* chromia (C2/c, monoclinic): r2SCAN+U V/N 10.1 A^3/atom [experiment: Cr2O3 (R-3c): volume = 9.64 Å³/atom (diffraction)]
* ordered LiBr0.25Cl0.75 (Pm-3m, cubic): PBE ΔH_mix relative to LiCl (Fm-3m) and LiBr (Fm-3m) 11.27 meV/atom